DFT results

Q: What does PET-OMAD-S (machine-learned potential) give for Al5P2As2Sb in R3m?
A: The incompressibility is 68 GPa.

Task: estimate the DFT-r2SCAN result for CaNiCuGa2 in I-4m2.
Answer: calculated band-gap energy 0.00 eV

Q: What does DFT-r2SCAN give for Hf5ZrSe3 in R3 (lattice fixed to that of Hf5ZrS3)?
A: The near-Fermi-level density of states (DOS, window half-width ≈ 0.2 eV) is 0.246 states/eV per atom, the Voigt–Reuss–Hill shear modulus is 55.03 GPa, the E_Hill is 148.8 GPa, the C11 is 213.9 GPa, the C12 is 126.4 GPa and the C13 is 139.4 GPa.

Q: What does DFT-r2SCAN give for Ti4CuGaC2 in P-6m2?
A: The N(EF) is 0.52 per eV per atom.

Task: estimate the DFT-HSE06 result for the (001) surface of Ca2SiF8 in C2/m (ending in Ca over 3 F, from the bulk band edges).
Answer: surface ionisation energy 8.65 eV

Task: estimate the DFT-HSE06 result for the Nb 3d5/2 core level of TiNb3O6 in R-3.
Answer: binding energy with respect to the top of the valence band 202.61 eV

Task: estimate the DFT-HSE06 result for C10H15Br2N3Zn in P-1.
Answer: calculated band-gap energy 3.58 eV

Task: estimate the r2SCAN+rVV10 result for YPSe2S2 in P-1.
Answer: second-order elastic constant C44 6.7 GPa, second-order elastic constant C55 13.3 GPa, second-order elastic constant C66 16.3 GPa, second-order elastic constant C14 -3.1 GPa, second-order elastic constant C15 -3.5 GPa and second-order elastic constant C16 7.5 GPa

Task: estimate the PET-OMat-S (machine-learned potential) result for LaCu2Al3 in P6/mmm.
Answer: lowest optical-branch frequency at the BZ center (negative for an imaginary mode) 112.6 cm-1

Q: What does r2SCAN+rVV10 give for Ca2LaPaS6 in R3?
A: The me* (DOS) is 34 mₑ, the Nc at room temperature is 4.9e+21 cm^-3, the ΔE to next CB is 0.16 eV, the hole eff. mass is 3.9 mₑ, the valence-band density-of-states effective mass is 11 mₑ and the Nv at room temperature is 9e+20 cm^-3.

Task: estimate the r2SCAN+rVV10 with HSE06 band edges result for tellurium-site nitrogen in rock-salt SrTe (defect formation energy minimized over growth conditions) (remark: further charges may be stable).
Answer: E_f(q = +2, EF = E_VBM) 1.80 eV, E_f(q = +1, EF = E_VBM) 2.22 eV, E_f(q = 0, EF = E_VBM) 2.56 eV and E_f(q = -1, EF = E_VBM) 3.49 eV

Q: What does DFT-PBEsol give for Mg2Sc6NO in Fm-3m?
A: The density is 3.259 g/cm³, the ⟨dNN⟩ is 2.403 angstrom, the a-axis lattice constant is 8.921 angstrom and the mean N-site bond distance (CN = 6) is 2.210 angstrom.

Task: estimate the DFT (LDA) result for Mg5AgIn4 in P4/mmm (remark: doubtful: it includes the strain energy of another functional's geometry).
Answer: heat of formation -0.16 eV/atom

Q: What does r2SCAN+rVV10 shifted to the HSE06 gap give for Ag2HgSiTe2Se2 in C2?
A: The long-wavelength index of refraction is 3.05, the ion-clamped dielectric constant is 9.31, the n(589 nm) is 3.38, the Δn (long-wavelength limit) is 0.035, the 589 nm birefringence is 0.365 and the energy at which direct absorption first reaches 1 per micrometre is 1.11 eV.

Task: estimate the PBEsol+DMFT result for Mg3VO4 in P2/c (biaxially strained by -2.4% in the (100) plane).
Answer: largest long-lived d-shell local moment in the paramagnetic state 2.894 μ_B and largest instantaneous d-shell magnetic moment 2.974 μ_B

Q: What does DFT-HSE06 give for KCuF6 in R-3?
A: The heat of formation is -1.33 eV/atom.

Task: estimate the DFT-r2SCAN result for Cl as an interstitial at the interface of HfSi2(010) on Si(001) (0.42×10¹⁴ per cm²) (remark: another sort of site lies lower; an idealized interface; this method failed its lab check).
Answer: change in n-type Schottky barrier height (doped − undoped) 0.00 eV

Task: estimate the DFT-r2SCAN result for SrMgCu2Ge2 in P-3m1.
Answer: width of the energy range where the principal components of Re ε differ in sign 0.00 eV and mean ε2 over 800–2500 nm (interband only, no Drude term) 18

Task: estimate the r2SCAN+rVV10 result for amorphous 61.4HfO2·32.8SrO·5.8Ta2O5 (remark: a learned potential made the glass).
Answer: density 7.72 g/cm³

Q: What does strained cells' levels (r2SCAN, without spin-orbit coupling) give for MgCdGe2P4 in I-4?
A: The deformation potential constant E1 for electrons is 1.9 eV.

Task: estimate the DFT (LDA) result for ε-Fe2N-type V2C.
Answer: volume per atom 10.4 A^3/atom
In experiments on V2C (Pbcn), the volume is 10.99 Å³/atom (diffraction).

Q: What does DFT-PBEsol give for Cs2SrOsO6 in Fm-3m (lattice fixed to that of Rb2SrOsO6) (remark: doubtful)?
A: The static dielectric constant ε0 is 13.7.

Task: estimate the DFT-r2SCAN result for BaHf5Sn3 in Cmcm.
Answer: net magnetization 0.03 Bohr magnetons per atom

Q: What does DFT-HSE06 give for LiGeSbTe3 in P3m1?
A: The calculated band-gap energy is 1.11 eV.

Task: estimate the DFT-HSE06 result for a cubic GaAs (110)/tetragonal MgSiAs2 (110) heterostructure, coincidence cell 2 (remark: this method missed its lab check).
Answer: valence band offset Ev(GaAs) − Ev(MgSiAs2) 0.51 eV and conduction band offset Ec(GaAs) − Ec(MgSiAs2) 0.09 eV

Task: estimate the DFT-r2SCAN result for SmTl2 in Cmmm.
Answer: heat of formation -0.42 eV/atom

Task: estimate the DFT-HSE06 result for NbNiSn in F-43m (under 4.5 GPa).
Answer: lowest optical-branch frequency at the BZ center (negative for an imaginary mode) 208.2 cm-1

Q: What does TASK give for GaBNP in P3m1 (at 8 GPa)?
A: The calculated minimum direct band gap is 1.139 eV.

Task: estimate the r2SCAN+U and HSE06 result for LuFe2O4 in Pm (remark: signs depend on the cell's orientation).
Answer: piezoelectric coefficient d31 -1.1 pC/N, piezoelectric coefficient d32 1.2 pC/N, piezoelectric coefficient d33 -0.6 pC/N and piezoelectric coefficient d35 -0.6 pC/N

Task: estimate the r2SCAN+rVV10 result for ZrSnSe2S2 in Pmn21.
Answer: valence-band density-of-states effective mass 2.4 mₑ, Nv at room temperature 9.1e+19 cm^-3 and energy offset between the first and second valence bands 0.00 eV

Q: What does r2SCAN+rVV10 give for tetragonal MgF2 (110) on a monoclinic SrGeO3 (10-1) substrate?
A: The work of separation per unit area is 0.76 J/m2, the smallest cross-interface atomic separation is 1.96 angstrom and the interfacial dipole shift is 0.65 eV.

Q: What does DFT-PBEsol give for HgPbSn2S3Se in Pm?
A: The incompressibility is 34 GPa.